Computed values

Within r²SCAN + spin-orbit coupling, Y2MgTe4 (C2/m, #12) is found to have a spin splitting of the valence band of 0.00 meV, a coefficient α of the SOC-induced valence-band spin splitting of 0.00 eV Å, a spin splitting of the conduction band of 0.00 meV and a linear spin-splitting coefficient of the conduction band of 0.00 eV Å.
Zr4Ta4ZnAu3 (I4mm, #107) was studied in HSE06, where its formation energy equals -0.28 eV per atom.
Within r²SCAN+rVV10, C10H21NO7 (P2_1, #4) is found to have a m*_DOS (electrons) of 9.7 mₑ, a 300 K effective density of conduction-band states N_C of 7.6e+20 per cm³, an energy distance from the lowest conduction band to the next of 0.00 eV, an effective hole mass of 6.3 mₑ, a DOS effective mass m*_DOS (holes) of 7.2 mₑ and an effective density of states in the valence band at 300 K of 4.9e+20 per cm³.
In2AlGaO6 (Cm, #8) was studied in r²SCAN+D3(BJ), where its density equals 5.733 g cm⁻³, its average nearest-neighbour interatomic distance equals 1.878 angstrom, its unit-cell parameter a equals 14.75 angstrom, its b-axis lattice constant equals 3.238 angstrom, its cell length c equals 5.123 angstrom and its lattice parameter β (conventional cell) equals 91.17 deg.
When CaZnOS (P63mc) is measured, the band gap is 3.7 eV (experimental value quoted from Sambrook et al. 2007). Within HSE06, CaZnOS (P63mc) is found to have a theoretical energy band gap of 3.96 eV.
Within r2SCAN, La8PdZn2 (C2/m, #12) is found to have a first-neighbor distance r(La–Zn) of 3.04 angstrom and a first-neighbor distance r(La–Pd) of 3.07 angstrom.
In the lab, CaO (Fm-3m) shows a thermal conductivity of 13.9 W/(m K) (ceramic, pore-free). Within Boltzmann equation in r²SCAN+U, CaO is found to have a coherence fraction κ_C/κ_L at 300 K (r2SCAN+U, BTE) of 0.53 %, a lattice thermal conductivity anisotropy κ_max/κ_min at 300 K (r2SCAN+U, BTE) of 1.00, a smallest eigenvalue of the κ_lat tensor (r2SCAN+U, T = 300 K) of 28.2 W/m·K, a mean phonon Γ/ω at 300 K (r2SCAN+U BTE) of 1.51 % and an average lattice thermal conductivity at 300 K from the Boltzmann transport equation with r2SCAN+U of 28.22 W/m·K.
Within HSE06, half-Heusler HoPdBi is found to have a density of states N(E) averaged over approximately E_F ± 0.2 eV of 1.788 states/eV per atom, a degree of spin polarisation around E_F of -81.60 % and a maximum spin magnetic moment on a single atom of 3.448 μ_B.
ZrMoN2 (P6_3/mmc, #194) (temperature: 300) was studied in HSE06 (remark: without scattering by electrons; metallic, and in good metals electrons carry most of the heat; the lattice part leaves out scattering by electrons, so may be too high), where its κ_L along the highest-κ_L direction (BTE, HSE06, 300 K) equals 80.30 W/m·K, its average isotopically pure lattice thermal conductivity at 300 K (BTE, HSE06) equals 97.57 W/m·K, its lattice thermal conductivity along the a axis at 300 K from the Boltzmann transport equation with HSE06 equals 80.30 W/m·K, its κ_L along b at 300 K (BTE, HSE06) equals 80.30 W/m·K and its BTE-predicted c-direction phonon thermal conductivity κ_ph at 300 K in HSE06 equals 41.43 W/m·K.
Within r2SCAN, Sc2MoC3 (Pbam, #55) is found to have a C–C nearest-neighbor distance of 1.52 angstrom, a first-neighbor distance r(Mo–C) of 2.07 angstrom and a first-neighbor distance r(Sc–C) of 2.25 angstrom.
YPdGa2Al4 (P4/mmm, #123) was studied in MACE-MPA-0 (machine-learned potential), where its bulk modulus K equals 92 GPa.
Within HSE06 + spin-orbit coupling, electron carriers in Sr2MgH6 (P-3m1, #164) is found to have a maximum power factor per unit relaxation time (PF/τ) at 300 K of 19 ×10¹⁰ W/(m K² s), a maximum power factor per unit relaxation time (PF/τ) at 600 K of 53 ×10¹⁰ W/(m K² s) and a maximum power factor per unit relaxation time (PF/τ) at 900 K of 92 ×10¹⁰ W/(m K² s).